{"formula": "DyScSb", "sg": "P4/nmm", "xc": "r2SCAN+rVV10", "remark": "metallic, and in good metals electrons carry most of the heat", "Pugh's ratio B/G": 1.60, "longitudinal acoustic velocity [km/s]": 4.42, "shear sound velocity [km/s]": 2.58, "average sound velocity [km/s]": 2.86, "characteristic Debye temperature Θ [K]": 291, "κ_L,min [W m⁻¹ K⁻¹]": 0.62}
{"formula": "A-type Y2O3", "sg": "P-3m1", "xc": "r²SCAN", "Pugh's ratio B/G": 2.91, "longitudinal acoustic velocity [km/s]": 6.32, "shear sound velocity [km/s]": 3.07, "average sound velocity [km/s]": 3.44, "characteristic Debye temperature Θ [K]": 430, "κ_L,min [W m⁻¹ K⁻¹]": 1.2, "lab value": "Y2O3 (Ia-3): longitudinal speed of sound = 6.88 km/s (at room temperature, by a pulse-echo method, on a polycrystal), Debye temperature = 460 K (approximate); Y2O3 (cubic, Ia-3): transverse speed of sound = 3.609 km/s (polycrystal, 298 K, resonance)"}